formula; space group; case; method; remark; result; lab value
Fe4V3; I4/mmm; -; r²SCAN; doubtful; "electronic DOS in a window of about ±0.2 eV centered on the Fermi energy 0.454 states/eV per atom; electron spin polarization in an energy window around EF -3.01 %; maximum local spin moment 2.407 μ_B"; -
Ge2Pb7C; R3m; -; optB86b-vdW; -; electronic DOS in a window of about ±0.2 eV centered on the Fermi energy 0.292 states/eV per atom; -
CaPtGe; Imm2; (100) surface, 6.5 Å film; r²SCAN; -; electronic DOS in a window of about ±0.2 eV centered on the Fermi energy 0.424 states/eV per atom; -
MgRu2Ta; P4/mmm; -; r²SCAN; -; "electronic DOS in a window of about ±0.2 eV centered on the Fermi energy 0.525 states/eV per atom; ⟨vF⟩ 4.876 10⁵ m/s"; -
hcp cobalt metal; -; -2.4% strain applied along the [1-100] axis; HISS; -; "electronic DOS in a window of about ±0.2 eV centered on the Fermi energy 0.474 states/eV per atom; electron spin polarization in an energy window around EF -58.75 %; maximum local spin moment 2.100 μ_B"; unstrained Co (P63/mmc): ordered moment 1.71 μB (powder, for Co)
Ba2MoO6Ta; Fm-3m; P = 10 GPa; r²SCAN; -; electronic DOS in a window of about ±0.2 eV centered on the Fermi energy 0.401 states/eV per atom; -
Rh2V (100); Pnma; 10.3 Å slab; r²SCAN; -; electronic DOS in a window of about ±0.2 eV centered on the Fermi energy 0.941 states/eV per atom; -
InIr7; Fm-3m; constrained to the Pt7In lattice; DFT-LDA; doubtful; electronic DOS in a window of about ±0.2 eV centered on the Fermi energy 0.895 states/eV per atom; -
HfTi3; Cmcm; -; rev-vdW-DF2; -; electronic DOS in a window of about ±0.2 eV centered on the Fermi energy 1.170 states/eV per atom; -
BaIrSn; P4/nmm; constrained to the BaIrGe lattice; SCAN; -; electronic DOS in a window of about ±0.2 eV centered on the Fermi energy 0.730 states/eV per atom; -
Ni5Sn; Cmmm; +3% equibiaxial strain in (001), other strain components zero; r²SCAN; -; "electronic DOS in a window of about ±0.2 eV centered on the Fermi energy 1.498 states/eV per atom; E(ε) − E(0) 25.08 meV atom⁻¹; avg. in-plane stress (+ = tension) 10.65 GPa"; -
AgPd3Zn; C2/m; -; HSE; -; electronic DOS in a window of about ±0.2 eV centered on the Fermi energy 0.253 states/eV per atom; -